{"compound": "glassy C46Si22H18N14 (density 2.382 g/cm³)", "method": "r²SCAN+rVV10", "remark": "a learned potential made the glass", "phonon contribution to the entropy at 300 K [k_B per atom]": 0.950, "ZPE [meV atom⁻¹]": 158}
{"compound": "Fe1 Mn4 Ni4", "space_group": "I4/mmm", "method": "PBEsol+DMFT", "remark": "not the ground state", "linear specific heat coefficient γ [mJ/(mol K²)]": 57.852}
{"compound": "Au2 Cr1 Mn1", "space_group": "I-4m2", "method": "r2SCAN meta-GGA", "energy above hull (E_hull) [meV atom⁻¹]": 9, "cohesive energy Ec [eV atom⁻¹]": 3.63, "DOS at EF [per eV per atom]": 0.37, "γ_bare [mJ/(mol K²)]": 3.44, "mass density [g/cm3]": 12.88, "E_form (SOC) [eV atom⁻¹]": -0.259}
{"compound": "Mn5Si3-type Y5Si3", "method": "r2SCAN meta-GGA", "vibrational entropy at 50 K [J/(mol K)]": 25.6, "vibrational entropy at 100 K [J/(mol K)]": 88.0, "vibrational entropy at 200 K [J/(mol K)]": 193.6, "vibrational entropy at 298 K [J/(mol K)]": 266.4, "vibrational entropy at 600 K [J/(mol K)]": 400.8, "vibrational entropy at 1000 K [J/(mol K)]": 502.4}
{"compound": "H-type lanthanum pyrosilicate (La2Si2O7)", "measured": "volume 13.17 Å³/atom (diffraction); La2Si2O7 (monoclinic, P21/c): density 4.85 g/cm³", "method": "r2SCAN meta-GGA", "mean atomic volume Vat (T = 300 K) [Å^3/atom]": 13.41, "density ρ at T = 300 K [g/cm3]": 5.02, "B_static [GPa]": 80, "bulk modulus K at T = 0 K [GPa]": 78, "bulk modulus K at T = 300 K [GPa]": 76, "Cp(300 K) [J/(mol K)]": 195}
{"compound": "In2AlF6", "space_group": "C2/m", "method": "r2SCAN meta-GGA", "energy above hull (E_hull) [meV atom⁻¹]": 17, "cohesive energy Ec [eV atom⁻¹]": 4.47, "DOS at EF [per eV per atom]": 0.05, "γ_bare [mJ/(mol K²)]": 1.08, "mass density [g/cm3]": 4.95}
{"compound": "Cu4 Eu1 Ga1", "space_group": "Cmmm", "method": "r2SCAN meta-GGA", "energy above hull (E_hull) [meV atom⁻¹]": 0.0, "cohesive energy Ec [eV atom⁻¹]": 3.65, "DOS at EF [per eV per atom]": 0.59, "γ_bare [mJ/(mol K²)]": 8.28, "mass density [g/cm3]": 8.40}
{"compound": "Ta3NbC5", "space_group": "Cm", "method": "PBEsol+DMFT", "linear specific heat coefficient γ [mJ/(mol K²)]": 7.686}
{"compound": "Ni9 Sc2 Zr1", "space_group": "R-3m", "method": "r2SCAN meta-GGA", "energy above hull (E_hull) [meV atom⁻¹]": 12, "cohesive energy Ec [eV atom⁻¹]": 5.04, "DOS at EF [per eV per atom]": 0.85, "γ_bare [mJ/(mol K²)]": 24.0, "mass density [g/cm3]": 7.62}
{"compound": "Co1 La1 Pd1 Sb2", "space_group": "P4/nmm", "method": "PBEsol+DMFT", "linear specific heat coefficient γ [mJ/(mol K²)]": 6.635}
{"compound": "Mg2 Sn2 Y1", "space_group": "Cmcm", "method": "r2SCAN meta-GGA", "energy above hull (E_hull) [meV atom⁻¹]": 81, "cohesive energy Ec [eV atom⁻¹]": 3.23, "DOS at EF [per eV per atom]": 0.30, "γ_bare [mJ/(mol K²)]": 3.55, "mass density [g/cm3]": 5.09, "E_form (SOC) [eV atom⁻¹]": -0.423}
{"compound": "Ge1 Ni1 Sb1", "space_group": "R-3m", "system": "with the lattice vectors of NiSnSb", "method": "PBEsol+DMFT", "linear specific heat coefficient γ [mJ/(mol K²)]": 5.067}
{"compound": "Ga4 Sc2 Zn3", "space_group": "Cmce", "method": "r2SCAN meta-GGA", "energy above hull (E_hull) [meV atom⁻¹]": 72, "cohesive energy Ec [eV atom⁻¹]": 3.03, "DOS at EF [per eV per atom]": 0.35, "γ_bare [mJ/(mol K²)]": 7.38, "mass density [g/cm3]": 6.23}
{"compound": "Ca1 Rh5 Ti4", "space_group": "P4/mmm", "method": "r2SCAN meta-GGA", "energy above hull (E_hull) [meV atom⁻¹]": 9, "cohesive energy Ec [eV atom⁻¹]": 5.56, "DOS at EF [per eV per atom]": 0.73, "γ_bare [mJ/(mol K²)]": 17.1, "mass density [g/cm3]": 7.81}
{"compound": "Sr4SeS3", "space_group": "P4/mmm", "method": "r²SCAN+rVV10", "constant-volume heat capacity at 50 K [J/(mol K)]": 62.4, "constant-volume heat capacity at 100 K [J/(mol K)]": 135.2, "constant-volume heat capacity at 200 K [J/(mol K)]": 179.2, "constant-volume heat capacity at 298 K [J/(mol K)]": 189.6, "constant-volume heat capacity at 600 K [J/(mol K)]": 196.8, "constant-volume heat capacity at 1000 K [J/(mol K)]": 198.4}
{"compound": "MgMnVS4", "space_group": "Imm2", "method": "r2SCAN meta-GGA", "energy above hull (E_hull) [meV atom⁻¹]": 52, "cohesive energy Ec [eV atom⁻¹]": 4.26, "DOS at EF [per eV per atom]": 0.37, "γ_bare [mJ/(mol K²)]": 6.02, "mass density [g/cm3]": 3.20}
{"compound": "mullite-type Bi2Al4O9", "measured": "volume 11.87 Å³/atom (diffraction), density 6.12 g/cm³, bulk modulus 122 GPa (synchrotron powder XRD in diamond anvil cell)", "method": "r2SCAN meta-GGA", "mean atomic volume Vat (T = 300 K) [Å^3/atom]": 12.05, "density ρ at T = 300 K [g/cm3]": 6.15, "B_static [GPa]": 122, "bulk modulus K at T = 0 K [GPa]": 118, "bulk modulus K at T = 300 K [GPa]": 118, "Cp(300 K) [J/(mol K)]": 266}
{"compound": "Au1 B2 Pt2", "space_group": "I4/mmm", "method": "r2SCAN meta-GGA", "energy above hull (E_hull) [meV atom⁻¹]": 15, "cohesive energy Ec [eV atom⁻¹]": 5.59, "DOS at EF [per eV per atom]": 0.22, "γ_bare [mJ/(mol K²)]": 2.60, "mass density [g/cm3]": 15.73, "E_form (SOC) [eV atom⁻¹]": -0.139}
{"compound": "Ga2 S1 Y4", "space_group": "C2/m", "method": "r2SCAN meta-GGA", "energy above hull (E_hull) [meV atom⁻¹]": 35, "cohesive energy Ec [eV atom⁻¹]": 4.68, "DOS at EF [per eV per atom]": 0.46, "γ_bare [mJ/(mol K²)]": 7.63, "mass density [g/cm3]": 5.07}
{"compound": "K3 S6 Sc1 Y2", "space_group": "C2/m", "method": "r²SCAN+rVV10", "constant-volume heat capacity at 50 K [J/(mol K)]": 66, "constant-volume heat capacity at 100 K [J/(mol K)]": 172, "constant-volume heat capacity at 200 K [J/(mol K)]": 254, "constant-volume heat capacity at 298 K [J/(mol K)]": 277, "constant-volume heat capacity at 600 K [J/(mol K)]": 294, "constant-volume heat capacity at 1000 K [J/(mol K)]": 298}
{"compound": "Ba1 Mg2 Se3", "space_group": "Immm", "method": "r²SCAN+rVV10", "constant-volume heat capacity at 50 K [J/(mol K)]": 56.4, "constant-volume heat capacity at 100 K [J/(mol K)]": 102.0, "constant-volume heat capacity at 200 K [J/(mol K)]": 133.2, "constant-volume heat capacity at 298 K [J/(mol K)]": 141.6, "constant-volume heat capacity at 600 K [J/(mol K)]": 147.6, "constant-volume heat capacity at 1000 K [J/(mol K)]": 148.8}
{"compound": "kieserite-type ZnSeO4·H2O", "method": "r2SCAN meta-GGA", "vibrational entropy at 50 K [J/(mol K)]": 12.6, "vibrational entropy at 100 K [J/(mol K)]": 43.2, "vibrational entropy at 200 K [J/(mol K)]": 103.5, "vibrational entropy at 298 K [J/(mol K)]": 153.9, "vibrational entropy at 600 K [J/(mol K)]": 267.3, "vibrational entropy at 1000 K [J/(mol K)]": 364.5}
{"compound": "La6Ir3Pt", "space_group": "P21/m", "system": "temperature: 900", "method": "PET-OMat, anharmonic (SCPH), on a structure that the potential relaxed and DFT didn't", "vibrational entropy at 900 K from SCPH with a machine-learning potential [J/(mol K)]": 777, "lowest temperature of dynamical stability from SCPH with an MLIP [K]": 0.0, "degree of anharmonicity σ at 900 K from SCPH with a machine-learning interatomic potential, neglecting zero-point vibrations": 0.39}
{"compound": "Al2 Fe1 Sc6", "space_group": "P-62m", "method": "PBEsol+DMFT", "linear specific heat coefficient γ [mJ/(mol K²)]": 16.551}
{"compound": "Mo1 O2 Sc1", "space_group": "R-3m", "method": "PBEsol+DMFT", "linear specific heat coefficient γ [mJ/(mol K²)]": 6.528}
{"compound": "Ru1 Ta5", "space_group": "Cmmm", "system": "+4.5% shear, axes [010] and [100]", "method": "PBEsol+DMFT", "linear specific heat coefficient γ [mJ/(mol K²)]": 10.542}
{"compound": "Al3 Ga2 Ni1 Sc3", "space_group": "P-62m", "method": "r2SCAN meta-GGA", "energy above hull (E_hull) [meV atom⁻¹]": 0.0, "cohesive energy Ec [eV atom⁻¹]": 4.43, "DOS at EF [per eV per atom]": 0.29, "γ_bare [mJ/(mol K²)]": 6.03, "mass density [g/cm3]": 4.49}
{"compound": "Pt3Si2", "space_group": "Cmcm", "method": "r2SCAN meta-GGA", "energy above hull (E_hull) [meV atom⁻¹]": 71, "cohesive energy Ec [eV atom⁻¹]": 5.94, "DOS at EF [per eV per atom]": 0.30, "γ_bare [mJ/(mol K²)]": 3.55, "mass density [g/cm3]": 14.21, "E_form (SOC) [eV atom⁻¹]": -0.634}
{"compound": "ScCo2B2", "space_group": "I4/mmm", "method": "PBEsol, harmonic", "edge ratio ν_high/ν_low of the lowest-frequency vibrational band gap calculated with PBEsol (1 if no gap opens)": 1.24, "E_ZPE from PBEsol phonons [meV atom⁻¹]": 66.9, "harmonic lattice entropy at 298 K from PBEsol phonons [J/(mol K)]": 85.0}
{"compound": "Er5 In4 Ni2", "space_group": "Pbam", "method": "r2SCAN meta-GGA", "energy above hull (E_hull) [meV atom⁻¹]": 0.0, "DOS at EF [per eV per atom]": 0.57, "γ_bare [mJ/(mol K²)]": 14.9, "mass density [g/cm3]": 9.50}
{"compound": "Co3 O8 Zn2", "space_group": "P-1", "method": "r²SCAN+U", "vibrational entropy at 50 K [J/(mol K)]": 9, "vibrational entropy at 100 K [J/(mol K)]": 40, "vibrational entropy at 200 K [J/(mol K)]": 124, "vibrational entropy at 298 K [J/(mol K)]": 203, "vibrational entropy at 600 K [J/(mol K)]": 390, "vibrational entropy at 1000 K [J/(mol K)]": 546}
{"compound": "monazite-type cerous arsenate (CeAsO4)", "method": "r²SCAN+U", "vibrational entropy at 50 K [J/(mol K)]": 10.8, "vibrational entropy at 100 K [J/(mol K)]": 37.2, "vibrational entropy at 200 K [J/(mol K)]": 88.2, "vibrational entropy at 298 K [J/(mol K)]": 129.0, "vibrational entropy at 600 K [J/(mol K)]": 217.2, "vibrational entropy at 1000 K [J/(mol K)]": 289.2}